Crystal & Space group & Case & Method & Result & expt. \\
\hline
rhombohedral intermetallic Sr2RhZn & R3m, rhombohedral & (11-20) facet, 6.5 Å thick film & PBEsol+DMFT & electronic specific-heat coefficient γ 7.256 mJ/(mol K²) & - \\
tetragonal intermetallic NbPd & P4/mmm, tetragonal & - & DFT (r2SCAN) & lowest q = 0 optical phonon frequency ν_opt (minus sign if imaginary) 141.9 cm⁻¹; average linear thermal expansion coefficient at room temperature 8.890 ppm/K; linear thermal expansivity normal to the c-axis at room temperature 8.357 ppm/K; linear expansion coefficient α∥c at room temperature 9.957 ppm/K; thermodynamic Grüneisen parameter γth at room temperature 2.200; constant-pressure heat capacity at room temperature 49.40 J/(mol K) & - \\
orthorhombic TaNbPd2B2 (tantalum niobium palladium boride) & Amm2, orthorhombic & - & DFT (r2SCAN) & energy above the convex hull 10 meV/atom; cohesive energy of the solid 6.49 eV/atom; electronic DOS g(EF) 0.40 per eV per atom; band value of the electronic specific heat coefficient 5.64 mJ/(mol K²); density ρ 11.32 g/cm3; ΔHf (incl. SOC) -0.659 eV/atom & - \\
anatase titania (TiO2) & - & - & DFT (r2SCAN) & S(298.15 K) 49.68 J/(mol K) & standard entropy = 49.8 J/(mol K) (anatase, 298 K, quoted experimental value) \\